Calculated properties

* SrCaFe$_4$As$_4$ [Cmmm]: DFT (LDA) bulk elastic modulus 96 GPa
* TiCuSi [P-62m]: DFT (r2SCAN) bulk elastic modulus 152 GPa
* Ru$_2$Ir [P-3m1]: DFT (PBEsol) bulk elastic modulus 359 GPa; vs measured: Ru2Ir (alloy, P63/mmc): bulk modulus 316 GPa (X-ray diffraction in a diamond anvil cell)
* ordered HgTe$_{0.75}$S$_{0.25}$ [P-43m]: DFT (LDA) bulk elastic modulus 50 GPa
* wurtzite ZnS, (0001) plane strained biaxially by +1%: DFT (PBEsol) bulk elastic modulus 75 GPa; vs measured: unstrained ZnS (P63mc): bulk modulus 80 GPa (energy-dispersive x-ray diffraction in a diamond anvil cell)
* CdMg$_2$Bi$_2$ [P-3m1]: DFT (PBEsol) bulk elastic modulus 41 GPa
* BaPbF$_4$ [P4/mmm]: DFT (PBEsol) bulk elastic modulus 70 GPa
* PbSnTe2 [R-3m]: DFT (r2SCAN) bulk elastic modulus 43 GPa
* CdTh(PO$_4$)$_2$ [Pc]: DFT (r2SCAN) bulk elastic modulus 110 GPa
* Yb2ScTaO6 [P21/c]: DFT (r2SCAN) bulk elastic modulus 178 GPa
* fcc Zr: DFT (PBE) bulk elastic modulus 90 GPa; vs measured: Zr (P63/mmc): bulk modulus 89.2 GPa
* LiScS$_2$ [R-3m]: DFT (PBEsol) bulk elastic modulus 60 GPa
* CuRu$_3$ [P4/mmm]: SevenNet-l3i5 (machine-learned potential) bulk elastic modulus 291 GPa
* epsilon-TiH2 [I4/mmm], at 3 GPa: DFT (PBEsol) bulk elastic modulus 162 GPa; vs measured: TiH2 (I4/mmm): bulk modulus 142 GPa (powder, synchrotron X-ray diffraction to 90 GPa)
* LaCoNiB$_2$ [I-4m2]: DFT (r2SCAN) bulk elastic modulus 142 GPa
* zinc-blende InP: DFT (PBEsol) bulk elastic modulus 67 GPa; vs measured: bulk modulus 71 GPa (from measured elastic constants)
* TiNbRu$_2$ [P4/mmm]: SevenNet-l3i5 (machine-learned potential) bulk elastic modulus 236 GPa
* γ-CuI [F-43m]: vdW-DF bulk elastic modulus 32 GPa; vs measured: bulk modulus 35.5 GPa
* ScInAlN$_3$ [P3m1]: PET-OMat-S (machine-learned potential) bulk elastic modulus 192 GPa
* Li$_2$PdGa [F-43m]: PET-OMAD-S (machine-learned potential) bulk elastic modulus 73 GPa
* AlB2-type MgB$_2$ [P6/mmm]: DFT (PBEsol) bulk elastic modulus 153 GPa; vs measured: bulk modulus 155 GPa (hexagonal MgB2 (AlB2 type), powder, 300 K, synchrotron x-ray diffraction in diamond anvil cell)
* TaWMoN$_3$ [P3m1]: SevenNet-0 (machine-learned potential) bulk elastic modulus 363 GPa
* Nb [Im-3m], at 8 gigapascals: DFT (LDA) bulk elastic modulus 219 GPa; vs measured: Nb (bcc, Im-3m) at ambient pressure: bulk modulus 170 GPa
* antifluorite Li$_2$Te: DFT (PBE) bulk elastic modulus 26 GPa
* ScPt$_2$Sn [P6$_3$/mmc]: DFT (r2SCAN) bulk elastic modulus 159 GPa
* HfZrV$_2$N$_4$ [P4/mmm]: MACE-MPA-0 (machine-learned potential) bulk elastic modulus 234 GPa
* LaScInN3 [I4mm]: DFT (PBEsol) bulk elastic modulus 138 GPa
* Mg8SnGe3 [Pm-3m]: DFT (PBEsol) bulk elastic modulus 51 GPa
* RuCu2Al [F-43m]: DFT (PBEsol) bulk elastic modulus 188 GPa
* ordered Hg$_{0.5}$Cd$_{0.5}$S [R3m]: PET-OMAD-S (machine-learned potential) bulk elastic modulus 60 GPa
* ullmannite-type PdSbS [P213]: PET-OMAD-S (machine-learned potential) bulk elastic modulus 98 GPa
* perovskite-type YRh3B [Pm-3m]: PET-OMAD-S (machine-learned potential) bulk elastic modulus 187 GPa